Calculated properties

Crystal, Space group, Case, Method, Remark, Result, expt.
antifluorite dipotassium selenide, -, -, PBE, -, volume 38.7 Å³ per atom, volume 37.69 Å³/atom (diffraction)
MnBeZn2O4, I-42m, on the lattice of MgBeZn2O4, r2SCAN+rVV10, -, net moment 0.62 μB per atom, -
NbPt3, I4/mmm, -, r²SCAN, -, density of states within about 0.2 eV of the Fermi level 0.483 states/eV per atom; mean Fermi velocity 4.881 10⁵ m/s, -
amorphous Mg0.8Si0.2O1.2 on 4H-SiC, -, -, dielectric-dependent PBE0, a learned potential made the glass, calculated insulator gap 6.614 eV, -
GaBr2I, P63/mmc, -, PBEsol, -, volume 38.7 Å³ per atom, -
Zn23Mg12CaO36, Cm, -, r2SCANh, -, density 4.69 g/cm³; energy above competing phases 62 meV/atom, -
BaSrTi2O6(100) [perovskite (110)] with an YGe(001) overlayer, -, -, r2SCAN+rVV10, -, shortest distance across 2.13 Å; interface dipole -0.61 eV, -
CuBi2KS4, Cmc21, -, r²SCAN, -, "rms displacement at 298 K (K, a) 0.133 Å; rms displacement at 298 K (K, b) 0.142 Å; rms displacement at 298 K (K, c) 0.180 Å; rms displacement at 298 K (Bi, a) 0.109 Å; rms displacement at 298 K (Bi, b) 0.122 Å; rms displacement at 298 K (Bi, c) 0.122 Å", -
Pd2PuSi2, I4/mmm, -, r²SCAN, -, nearest neighbours (Si–Si) 2.33 Å; nearest neighbours (Pd–Si) 2.47 Å; nearest neighbours (Pu–Si) 3.15 Å, -
Zr4AlSe8, F-43m, -, r²SCAN, -, elastic constant (C11) 95.6 GPa; elastic constant (C12) 43.8 GPa; elastic constant (C44) 28.3 GPa, -
In5Cu2, C2/m, -, PBEsol, -, density of states within about 0.2 eV of the Fermi level 0.406 states/eV per atom, -
GaAsO3, R3m, -, SevenNet-0+D3(BJ) (machine-learned potential), without LO-TO splitting, top optical phonon 743 cm⁻¹, -
PdHf2Si2, Immm, pressure: 3 GPa, r²SCAN, -, lattice constant a 3.771 Å; lattice constant b 5.341 Å; lattice constant c 8.043 Å; density 10.65 g/cm³; mean distance to the nearest neighbour 2.519 Å; shortest distance from Si to its first shell of neighbours 2.334 Å, -
Mg2CuSe3, P63/mcm, -, r²SCAN, has imaginary modes, most imaginary phonon frequency -31 cm-1; highest phonon frequency 261 cm-1, -
antiperovskite AlTb3C, -, -, r²SCAN, "metallic, and in good metals electrons carry most of the heat", bulk over shear modulus 1.25; longitudinal sound speed 4.82 km/s; transverse sound speed 3.00 km/s; mean sound speed 3.31 km/s; Debye temperature 343 K; minimum lattice thermal conductivity 0.73 W/(m K), -
Rh4Mg3Y, P4/mmm, -, r²SCAN, -, states at the Fermi level 0.47 per eV per atom, -
WS2(0001)/SnO2(101), -, -, r2SCAN+rVV10 with HSE06 band edges, -, valence offset (film less substrate) 2.50 eV; conduction offset (film less substrate) 1.15 eV, -
C8H12N2O8Zn, P21/c, -, r2SCAN+rVV10, -, nearest neighbours (H–O) 0.98 Å; nearest neighbours (H–C) 1.08 Å; nearest neighbours (C–O) 1.25 Å; nearest neighbours (N–C) 1.34 Å; nearest neighbours (Zn–O) 2.10 Å, -
V2CaBaO7 (101), Pnma, 2 O termination above Ca, r²SCAN, -, filled surface states above valence top 1.22 eV; empty surface states below conduction bottom 0.16 eV; tensile surface stress averaged over directions -0.1 N/m, -
ordered Na0.5Li1.5RuO3, C2/m, -, r²SCAN, -, states at the Fermi level per eV per atom of its element (Ru 4d) 0.35; states at the Fermi level per eV per atom of its element (O 2p) 0.039, -
Ni2CuAl4, R3m, -, BEEF-vdW, -, volume 13.7 Å³ per atom, -
SrPdZn2In, Imm2, -, AM05, -, density of states within about 0.2 eV of the Fermi level 0.521 states/eV per atom, -
Zn2MnP2O8, P21/c, -, r2SCAN+U, -, distance to the next valence band of its spin 0.45 eV, -
Rh2MnSc, P4/mmm, -, optPBE-vdW, -, density of states within about 0.4 eV of the Fermi level 0.525 states/eV per atom; spin polarisation near the Fermi level 40.41 %; largest spin moment on one atom 3.667 μB, -